When SrHgO2 [R-3m, rhombohedral] (biaxial ε_∥ = +0.75%, (0001) plane) is calculated with DFT-PBEsol, the volume is 20.1 Å³/atom. In the lab, unstrained SrHgO2 (P3221) shows a volume of 20.14 Å³/atom (diffraction). When Lu3ScS2Br4 [P3m1] is calculated with r2SCAN+rVV10, the width of the hyperbolic range of photon energy is 1.31 eV, the chroma C* is 18, the lightness L* is 64, the redness a* is 12, the yellowness b* is 13 and the least plasma energy over polarisations is 0.19 eV. We ran DFT-r2SCAN on ScH [Fm-3m, cubic] and found that its volume is 11.7 Å³/atom. We ran SevenNet-0+D3(BJ) (machine-learned potential) on Sn3S2Se4 [C2/m] and found that its lowest optical phonon at the zone centre (negative if imaginary) is 39.02 cm⁻¹. When Y2O2(O2) [P-3m1, trigonal] (gap: G0W0) is calculated with the Bethe-Salpeter equation (on r2SCAN's bands), the binding energy of the lowest singlet exciton by the Bethe-Salpeter equation is 1.831 eV, the height of the first bright exciton above the lowest singlet is 0.000 meV, the separation of the lowest singlet from the first that isn't dark is 0.000 meV, the total oscillator strength of the first bright exciton is 0.30 per nm³, the best-polarised oscillator strength of the first bright exciton is 0.5 per nm³ and the height of the lowest singlet exciton above the lowest triplet is 1013.0 meV. When Ge3N4 [P3m1, trigonal] is calculated with DFT-r2SCAN, the volume is 11.1 Å³/atom. When SnSiTe3 [P-31m, trigonal] is calculated with r2SCAN+rVV10, the formation energy is -0.19 eV/atom. We ran DFT-r2SCAN on HfRhGa [P-62m] and found that its net magnetic moment is 0.00 μB/atom. When GdGaF6 [R-3] is calculated with r2SCAN+rVV10, the density is 5.13 g/cm³, the energy above competing phases is 78 meV/atom and the cohesive energy is 5.21 eV/atom. When Fe2Ga5Cl9 [I4mm, tetragonal] is calculated with r2SCAN+rVV10, the formation energy is -0.89 eV/atom. When LiSr2AlSi2 [Pmc21] is calculated with DFT-r2SCAN, the volume is 23.6 Å³/atom. We ran DFT-PBEsol on TiAgIr2 [P4/mmm, tetragonal] and found that its density of states within about 0.2 eV of the Fermi level is 0.775 states/eV per atom, its mean Fermi velocity is 3.115 10⁵ m/s, its shear modulus (Hill average) is 119.1 GPa, its Young's modulus (Hill average) is 308.8 GPa, its elastic constant C11 is 373.3 GPa and its elastic constant C12 is 184.6 GPa. When KNbTe2 [P-6m2] is calculated with r2SCAN+rVV10, the density is 5.76 g/cm³ and the cohesive energy is 3.95 eV/atom. When a nanosheet of ordered W0.5Mo0.5Se1.5Te0.5 (uniaxially strained in-plane by +1.5%, normal to a shortest lattice vector, remaining dimensions unchanged) is calculated with DFT-PBEsol, the hole mass (harmonic mean over directions) is 0.571 m_e, the energy relative to the unstrained cell is 2.425 meV/atom and the uniaxial stress, positive in tension is 1.640 N/m. We ran DFT-HSE06 on Cu2MgGeTe4 [Pmn2_1, orthorhombic] and found that its theoretical band gap is 0.93 eV. We ran PBEsol+DMFT at 600 K, paramagnetic on LiMnAlF6 [P312, trigonal] (double counting: following, kelvin: 600) and found that its gap of the paramagnet by DMFT is 7.9 eV, its paramagnet's largest lasting local moment along one axis by DMFT is 4.9 μB and its largest instantaneous local moment along one axis by DMFT is 4.94 μB. We ran DFT-r2SCAN on NaNi2Te3 [R-3m] and found that its density is 5.70 g/cm³, its energy above competing phases is 93 meV/atom, its cohesive energy is 3.22 eV/atom and its states at Fermi level is 0.08 per eV per atom. When AlB2-type LuB2 is calculated with DFT (LDA), the elastic Debye temperature is 645.8 K. We ran r2SCAN+U on FeO [I4_1/a, tetragonal] and found that its net magnetic moment is 0.00 μB/atom. We ran CHGNet 0.3.0 (machine-learned potential) on ZnTe [F-43m, cubic] (biaxial ε_∥ = +0.5%, (111) plane) and found that its energy relative to the unstrained cell is 0.206 meV/atom and its mean in-plane stress, positive in tension is 0.239 GPa. When CsAuSc2S4 [P-3m1, trigonal] is calculated with DFT-r2SCAN, the formation energy is -1.68 eV/atom. When SrIn4 [C2/m] is calculated with DFT-r2SCAN, the formation energy is -0.41 eV/atom. We ran r2SCAN+D3(BJ) on rutile SnO2 [P42/mnm] and found that its volume is 12.1 Å³/atom. Experimentally, SnO2 (P42/mnm) has a volume of 11.91 Å³/atom (diffraction). We ran DFT (LDA) on HfMoO4(TeO3) [P3m1, trigonal] (compare: mixture) and found that its volume in LDA is 13.78 Å³ per atom and its formation energy in LDA is -2.330 eV per atom.